Computed values

Cu5Pt2B [Pbam, #55] was studied in r2SCAN, where its absorptive part ε2 of the interband dielectric function averaged from 800 to 2500 nm equals 28.

Within PBEsol0, Al5P3Sb2 [R3m, #160] (constrained to the Ga5P3Sb2 lattice) is found to have a calculated E_gap of 1.25 eV.

Within r2SCAN+rVV10 with HSE06 band edges, a Cl atom occupying a Br lattice site (ClBr) in Hg2As3Br [C2/c, #15] (in the growth environment that most promotes this defect) is found to have a formation energy in the 0 charge state with the Fermi level at the valence band maximum of 0.04 eV.

Within r2SCAN+rVV10, HfGeTe4 [Cmc21, #36] is found to have an electron effective mass parallel to the layers of 0.36 m_e, an electron DOS effective mass of 0.67 m_e, an effective density of states for electrons at T = 300 K of 1.4e+19 cm⁻³, a ΔE to next CB of 0.00 eV, an effective mass of a hole (m*h) of 0.46 m_e and a hole eff. mass (in-plane) of 0.44 m_e.

A N atom occupying a S lattice site (NS) in antifluorite Na2S [Fm-3m, #225] (in the growth environment that most promotes this defect) was studied in r2SCAN with HSE06 band edges, where its formation energy in the +2 charge state with the Fermi level at the valence band maximum equals 0.69 eV, its formation energy in the +1 charge state with the Fermi level at the valence band maximum equals 1.34 eV, its formation energy in the 0 charge state with the Fermi level at the valence band maximum equals 2.42 eV and its formation energy in the -1 charge state with the Fermi level at the valence band maximum equals 5.12 eV.

Within r2SCAN+U, Ba2FeB2O6 [P-1, #2] (at T = 600 K) is found to have a phonon thermal conductivity along the a axis of 1.6 W/m-K, a κ_lat (b axis) of 1.4 W/m-K and a κL,c of 1.0 W/m-K.

Within r2SCAN+rVV10, BeCu2GeTe4 [I-4, #82] is found to have a bulk-to-shear modulus ratio of 1.91, a longitudinal acoustic velocity of 4.14 km/s, a shear-wave speed cs of 2.30 km/s, a mean acoustic wave velocity of 2.56 km/s, a Debye temp. of 260 K and a minimum lattice thermal conductivity κ_min of 0.57 W/m-K.

Within r2SCAN+U, CuHF3 [P21/c, #14] is found to have a hull distance of 22 meV/atom and a D_calc of 3.91 g/cm^3.

Pu3LiRb4O12 [I4/m, #87] was studied in r2SCAN+U, where its total magnetic moment per atom equals 0.15 Bohr magnetons per atom.

Within r2SCAN, Pd3Ca2P [R-3m, #166] is found to have a real dielectric function ε1(633 nm) of -5.6 and an absorptive part ε2 of the complex permittivity for 633 nm light of 9.6.

As measured, BiOBr (P4/nmm) has a volume of 20.64 Å³/atom (diffraction). tetragonal BiOBr was studied in PBE0, where its atomic volume equals 23.3 Å³ per atom.

When PbTlI3 (Cmcm) is measured, a = 4.622, b = 14.871, c = 11.814 Å (295 K, powder X-ray diffraction, on the paper's own axes). Within r2SCAN0, PbTlI3 [Cmcm, #63] is found to have a cell length a of 4.659 Å, a unit-cell parameter b of 15.257 Å and a lattice parameter c of 11.860 Å.

Sb2Te3 monolayer contacted by Tl(0001) was studied in r2SCAN+rVV10, where its work per unit area to rigidly separate the interface equals 0.518 J/m^2, its vertical distance between the monolayer and the surface equals 2.998 Å and its contact work function equals 3.632 eV.

Within r2SCAN, γ-MoBi2O6 (remark: signs depend on the cell's orientation) is found to have a d33 coefficient for second-harmonic generation of -7.51 pm/V, a d32 coefficient for second-harmonic generation of -5.64 pm/V and a d31 coefficient for second-harmonic generation of -5.47 pm/V.

NbLiRbCl6 [P-31c, #163] was studied in r2SCAN+rVV10, where its hull distance equals 54 meV/atom, its crystal binding energy relative to isolated atoms equals 3.77 eV/atom and its D_calc equals 2.56 g/cm^3.

Within r2SCAN, Fe4ScB4 [P21/m, #11] is found to have a N_3d(EF) of Sc in states/(eV·Sc atom) of 0.45, a N_3d(EF) of Fe in states/(eV·Fe atom) of 0.77 and a N_2p(EF) of B in states/(eV·B atom) of 0.13.

In2AlGaAs2Sb2 [Pm] was studied in GW (G₀W₀@r2SCAN), where its calculated lowest direct bandgap equals 0.614 eV.

Within r2SCAN+rVV10, PtCeSb [F-43m, #216] is found to have a local magnetic moment on Ce of 0.91 μB.

Within r2SCAN, SnSc2Ge [P21/m, #11] is found to have an atomic volume of 21.5 Å³ per atom.

Ga3Cu2La [P6/mmm, #191] was studied in LDA (VWN), where its mean density of states in a window of roughly ±0.2 eV centred on EF equals 0.317 states/eV per atom.

Na3Ce2USe6 [C2/m] was studied in r2SCAN+rVV10, where its total magnetic moment per atom equals 0.42 Bohr magnetons per atom.

Within r2SCAN, the (130) face of Au4K3 [Cmcm, #63] is found to have an electron work function of 2.51 eV.

AlAg2F5 [Immm, #71] was studied in r2SCAN, where its one-dimensional r.m.s. amplitude of vibration of silver atoms at 298 K equals 0.124 Å, its one-dimensional r.m.s. amplitude of vibration of aluminum atoms at 298 K equals 0.091 Å and its one-dimensional r.m.s. amplitude of vibration of fluorine atoms at 298 K equals 0.129 Å.

Within SevenNet-0 (machine-learned potential), WMnN2 [P63/mmc, #194] is found to have an atomic volume of 9.7 Å³ per atom.